We ran an estimate of Ce³⁺'s light (r²SCAN+U ΔSCF and a learned potential's force constants, scaled to measurement) on Sr₂La₂O₅ [No. 64] and found that its estimated photon energy of 5d → 4f emission from trivalent cerium is 2.25 eV.

We ran an estimate of Ce³⁺'s light (PBEsol ΔSCF and a learned potential's force constants, scaled to measurement) on Tl₃GdI₆ [No. 14] and found that its estimated photon energy of 5d → 4f emission from trivalent cerium is 3.12 eV.

We ran an estimate of Ce³⁺'s light (PBEsol ΔSCF and a learned potential's force constants, scaled to measurement) on Cs₂NaAcH₆ [No. 225] (remark: in a strongly distorted host) and found that its estimated photon energy of 5d → 4f emission from trivalent cerium is 1.89 eV.

When CaGd2Mg2Si3O12 [I41/acd] is calculated with an estimate of Ce³⁺'s light (PBEsol ΔSCF and a learned potential's force constants, scaled to measurement), the estimated photon energy of 5d → 4f emission from trivalent cerium is 2.15 eV.